First-principles data

compound & symmetry & case & theory & remark & result & measured \\
\hline
silver (Ag) & - & (001) biaxial strain, ε = -0.75% & r2SCAN & doubtful: the k-mesh, or the interpolation on it, may be too coarse & E(ε) − E(0) -0.384 meV atom⁻¹; average in-plane stress (tensile positive) -0.109 GPa & - \\
Tl2PbTeBr2 & I4/mmm & - & r2SCAN & - & heat of formation -0.79 eV atom⁻¹ & - \\
Th$_{2}$Te$_{5}$ & No. 139 & - & r2SCAN+rVV10 & - & net magnetic moment μ 0.00 μB/atom & - \\
AlRhLi$_{2}$ & No. 216 & - & PBEsol & - & B$_{0}$ 88 GPa & - \\
Ga$_{3}$ZnAs$_{4}$ & No. 215 & - & PBEsol, quasi-harmonic to first order & - & mean linear thermal expansivity at room temperature calculated with the PBEsol functional 6.9 ×10⁻⁶ K⁻¹; average linear thermal expansion coefficient from 300 to 1000 K calculated with PBEsol 7.6 ×10⁻⁶ K⁻¹; average Grüneisen parameter at room temperature (PBEsol) 0.78; thermal pressure coefficient αK_T at room temperature (PBEsol) 1.37 MPa/K & - \\
Al$_{3}$Pd$_{2}$Y & No. 191 & - & linear response in PBEsol & - & λ 0.42 & - \\
MgBaLi$_{4}$Te$_{4}$ & No. 10 & - & HSEsol & - & computed direct band gap 2.41 eV; ρ 4.31 g/cm3 & - \\
Na2TaNbO6 & R3 & - & r2SCAN & - & computed E$_{gap}$ 3.26 eV & - \\
AlB$_{2}$N$_{3}$ & No. 119 & (001) biaxial strain, ε = +1.6% & PBE+D3(BJ) & - & computed E$_{gap}$ 3.16 eV & - \\
Cd$_{4}$Pd$_{2}$MgCa$_{3}$ & No. 127 & - & r2SCAN & - & net magnetic moment μ 0.00 μB/atom & - \\
Sc$_{2}$SeTe$_{2}$ & No. 166 & nanosheet, 3-layer-thick film & PBE+D3(BJ) & - & cleavage energy 0.50 J/m^2 & - \\
AuCsBrCl$_{2}$ & No. 139 & - & r2SCAN+rVV10 with independent particles and HSE06's gap & - & electronic contribution to the relative permittivity at the independent-particle level 7.77; spread of the absorption onset energy E$_{onset}$ between polarisations 0.72 eV; α(589 nm) 50.70 per μm & - \\
potassium tantalate (KTaO$_{3}$) & No. 221 & 6 GPa & GW (G0W0@PBE) & - & computed E$_{gap}$ 3.37 eV & KTaO3 (Pm-3m): band gap 3.6 eV (n-type) \\
Cd$_{2}$Ca & No. 74 & - & r2SCAN & - & average volume per atom 26.1 Å3/atom & - \\
V$_{2}$Sn$_{2}$BaO$_{8}$ & No. 166 & - & r2SCAN & - & electron DOS mass 5.26 m_e; electron effective mass in the lightest direction 1.92 m_e; electron effective mass in the heaviest direction 4.13 m_e; splitting between the lowest and next conduction bands at the conduction band minimum 0.06 eV; density of states effective mass of holes m$_{dh}$ 2.49 m_e; effective hole mass m$_{h}$* along the direction of smallest mass 1.56 m_e & - \\
BiLaOSe$_{2}$ & No. 129 & - & r2SCAN & - & heat of formation -1.92 eV atom⁻¹ & - \\
NbSiAs & No. 129 & - & PBEsol & doubtful & phonon resistivity ρ$_{ph}$ perpendicular to c at room temperature 35.63 μΩ·cm; phonon-limited electrical resistivity ρ$_{c}$ at room temperature 47.48 μΩ·cm; λ 0.163; electronic mean free path ℓ at room temperature 14.40 nm & resistivity 410 μΩ cm (300 K) \\
indium nitride (InN) & - & - & HSEsol & - & computed E$_{gap}$ 0.68 eV & band gap 0.7 eV (photoluminescence) \\
PbPt & No. 194 & - & isotropic Eliashberg theory in r2SCAN & - & T$_{c}$ (iso. Eliashberg, r2SCAN) 2.5 K & - \\
lead selenide (PbSe) & No. 87 & - & r2SCAN+rVV10 & - & heat of formation -0.47 eV atom⁻¹ & PbSe (Fm-3m): formation enthalpy -99.997 kJ/mol \\
InF3 & Imma & - & r2SCAN & - & average volume per atom 16.1 Å3/atom & InF3 (R-3c): volume 15.19 Å³/atom (diffraction) \\
FeMnO$_{3}$ & No. 12 & - & r2SCAN+U & - & computed direct band gap 1.29 eV & - \\
Pd$_{2}$Na$_{2}$O$_{3}$ & No. 2 & - & r2SCAN & - & energy relative to the most stable decomposition products 37 meV atom⁻¹ & - \\
W3MoS8 & Imm2 & neutral S-on-W antisite (site 2 of 2), 24-atom cell, from the pure elements & PBE & doubtful: it includes the strain energy of another functional's geometry & defect formation enthalpy ΔH$_{f}$ 6.04 eV & - \\
trititanium aluminide (Ti$_{3}$Al) & No. 194 & (0001) slab, slab thickness = 9.2 Å & PBEsol & - & ⟨d$_{NN}$⟩ 2.745 Å; film thickness measured between the outermost atomic centers 7.010 Å; shortest interatomic distance d$_{min}$ 2.732 Å & - \\
ZrMgSi & No. 62 & wavelength: 633, thickness: 10 & PBEsol & - & minimum ħω_p over polarizations 2.30 eV; optical reflectance for 633 nm light 51 %; −Re(ε)/Im(ε) at a wavelength of 633 nm 0.00; color coordinate L* 76; color coordinate a* 0.00; CIELAB b* 0.00 & - \\
CdNaAsTe$_{3}$ & No. 160 & - & r2SCAN & - & net magnetic moment μ 0.00 μB/atom & - \\
SnZnNiSr$_{6}$ & No. 71 & - & r2SCAN & - & net magnetic moment μ 0.00 μB/atom & - \\
Ti$_{4}$ZrHfN$_{6}$ & No. 2 & neutral O interstitial, 24-atom cell, μ$_{i}$ = μ$_{i}$(pure element) & MACE-MPA-0 (machine-learned potential) & - & defect formation enthalpy ΔH$_{f}$ 0.77 eV & - \\
HfRb$_{2}$Br$_{6}$ & No. 164 & - & r2SCAN+rVV10 & - & electron DOS mass 5.26 m_e; electron effective mass in the lightest direction 1.95 m_e; electron effective mass in the heaviest direction 4.43 m_e; splitting between the lowest and next conduction bands at the conduction band minimum 0.12 eV; density of states effective mass of holes m$_{dh}$ 3.69 m_e; effective hole mass m$_{h}$* along the direction of smallest mass 1.70 m_e & - \\
CaS2 & P63/mmc & - & HSE06+D3 & - & computed direct band gap 3.10 eV; ρ 2.15 g/cm3 & - \\
UMg$_{2}$N$_{2}$ & No. 164 & - & r2SCAN & the magnetic order is undecided & largest local moment 1.81 Bohr magnetons; J$_{s}$ 0.00 T; spin polarization ratio at the Fermi energy (absolute value) 0.0 %; energy gain of the FM state over the most stable alternative spin configuration -3 meV per magnetic atom & - \\